DFT results

CuS₃O₉ (space group Cc) was studied in r2SCAN and HSE06 (remark: signs depend on the cell's orientation), where its piezoelectric matrix element e11 (stress-charge form) equals -0.04 C m⁻², its piezoelectric matrix element e12 (stress-charge form) equals 0.03 C m⁻², its piezoelectric matrix element e13 (stress-charge form) equals 0.06 C m⁻², its piezoelectric matrix element e15 (stress-charge form) equals -0.17 C m⁻², its piezoelectric matrix element e24 (stress-charge form) equals 0.04 C m⁻² and its piezoelectric matrix element e26 (stress-charge form) equals 0.06 C m⁻².
MgPd₄Al₃ (space group P4/mmm) was studied in r²SCAN, where its interband ε_2 at 3 eV equals 6.2 and its interband ε_2 at 5 eV equals 5.6.
KAg₂AmTe₄ (space group I4mm) was studied in r2SCAN+rVV10, where its V_zz(K) equals 0.31 ×10²¹ V/m², its EFG asymmetry parameter η at the K site equals 0.00, its unsigned quadrupole coupling constant (QCC) of K equals 0.456 MHz, its highest nuclear quadrupole resonance frequency of potassium equals 0.228 MHz, its V_zz(Ag) equals 3.47 ×10²¹ V/m² and its EFG asymmetry parameter η at the Ag site equals 0.94.
Within HSE06, In substituting for Si at the CoSi(001)/Si(001) interface (1.35×10¹⁴ cm⁻²) (remark: an idealized interface; the same calculation in r2SCAN failed its lab check) is found to have an electron barrier height of 0.96 eV and a valence-band Schottky barrier of 0.19 eV.
Within r2SCAN+D3(BJ), Bi₂Te₂Se (space group P2₁/m) (remark: doubtful: it includes the strain energy of another functional's geometry) is found to have a formation enthalpy of -0.25 eV/atom. In experiments on Bi2Te2Se (R-3m), the formation enthalpy is -102 kJ/mol (at 298 K, by electromotive force measurements).
ScNb₃C₄ (space group Cmmm) was studied in r²SCAN (remark: metallic, and in good metals electrons carry most of the heat), where its ratio of bulk modulus to shear modulus equals 1.35, its longitudinal speed of sound equals 9.02 km/s, its sound velocity v_T (shear mode) equals 5.51 km/s, its mean sound velocity v_m equals 6.08 km/s, its T_D equals 804 K and its minimum lattice thermal conductivity κ_min equals 2.2 W/(m K).
a chalcopyrite MgGeAs₂ (100)/cubic Ge (100) heterostructure, fit 2 was studied in r2SCAN+rVV10 with HSE06 band edges (remark: this method missed its lab check), where its hole barrier from MgGeAs₂ into Ge equals -0.45 eV and its electron barrier from Ge into MgGeAs₂ equals 0.39 eV.
TbPS (space group Pnma) (T = 600 K) was studied in r²SCAN, where its phonon thermal conductivity along the a axis equals 3.4 W/(m K), its lattice thermal conductivity along the b axis equals 4.2 W/(m K) and its κ_L along c equals 1.7 W/(m K).
Within r²SCAN, FeAu (space group P4/mmm) is found to have a density of states at the Fermi energy including spin-orbit interaction of 0.56 per eV per atom.
Ba9La3Mg5Nb7O36 (space group Pmm2) was studied in r²SCAN, where its electron effective mass along a equals 0.51 m₀ and its electron effective mass along the b axis equals 4.7 m₀.
Within r²SCAN, Pt5InTe (space group P4/mmm) is found to have a rigidity modulus of 42.7 GPa, a Young's modulus E of 119 GPa, a negative ratio of transverse to axial strain of 0.39, a density of 16.3 g cm⁻³, a hydrostatic bulk modulus of 177 GPa and a universal anisotropy index A^U of 0.95.
Fe on Ga's site next to interstitial N in wurtzite GaN (space group P63mc) was studied in HSE06, where its μ_spin(q = +2) equals 4 Bohr magnetons, its μ_spin(q = +1) equals 3 Bohr magnetons, its μ_spin(q = 0) equals 4 Bohr magnetons and its μ_spin(q = -1) equals 3 Bohr magnetons.
Within r2SCAN+rVV10, C22H28MnN4O6 (space group P-1) is found to have a monolayer thickness between outermost atomic centers of 5.53 angstrom, an interlayer spacing in the crystal of 4.98 angstrom and a closest atomic contact between neighboring layers of 1.76 angstrom.
Within r2SCAN with HSE06 band edges, interstitial H in In4Sn3O12 (space group P1) (in the growth that favours it most) is found to have a formation energy (E_F = E_g/2) of -0.67 eV.
a B3 AlSb (110)/tetragonal CdSnAs₂ (110) heterostructure was studied in r2SCAN+rVV10 (remark: not checked against measurements), where its hole barrier from AlSb into CdSnAs₂ equals 0.23 eV and its electron barrier from CdSnAs₂ into AlSb equals 1.48 eV.
Within r²SCAN, Mg5ZnGa6 (space group Immm) is found to have a V_zz(Zn) of -0.83 ×10²¹ V/m², an EFG asymmetry parameter η at the Zn site of 0.33, an unsigned quadrupole coupling constant (QCC) of Zn of 2.46 MHz and a highest nuclear quadrupole resonance frequency of zinc of 0.723 MHz.
Hf₃Ge (space group P4₂/n) was studied in r²SCAN, where its rigidity modulus equals 68.8 GPa, its Young's modulus E equals 175 GPa, its negative ratio of transverse to axial strain equals 0.28, its density equals 12.5 g cm⁻³, its hydrostatic bulk modulus equals 130 GPa and its universal anisotropy index A^U equals 0.11.
Within r²SCAN, the (101̄4) Pr₂Rh₃Ge surface (space group R3̄m) is found to have a work function of 3.09 eV.
MgInAlTe₄ (space group I4̄) was studied in r2SCAN+rVV10, where its theoretical minimum direct band gap equals 2.00 eV and its bandgap calculated with spin–orbit coupling (SOC) equals 1.51 eV.
Ca₅Ag₂Bi (space group I4/mcm) was studied in r²SCAN, where its first-neighbor distance r(Ag–Ag) equals 2.81 angstrom, its nearest-neighbour bond length d(Ca–Ag) equals 3.18 angstrom and its nearest-neighbour bond length d(Ca–Bi) equals 3.42 angstrom.
Zr₃NbPd₂ (space group P4/mmm) was studied in AM05, where its near-Fermi-level density of states (DOS, window half-width ≈ 0.2 eV) equals 1.094 states/eV per atom.
Within PET-OMat-S (machine-learned potential), AlB2PAs2 (space group Imm2) is found to have a V/N of 16.1 A^3/atom.
Y₂Ag₃In (space group Fmmm) was studied in r²SCAN, where its V_zz(In) equals 19.9 ×10²¹ V/m², its EFG asymmetry parameter η at the In site equals 0.03, its unsigned quadrupole coupling constant (QCC) of In equals 372 MHz and its highest nuclear quadrupole resonance frequency of indium equals 61.9 MHz.
Within r2SCAN+rVV10, Na₂SnTeS₄ (space group I4̄) is found to have a hull distance of 77 meV/atom, a cohesive energy E_c of 3.29 eV/atom, a density of 3.61 g cm⁻³ and a formation energy with SOC of -0.721 eV/atom.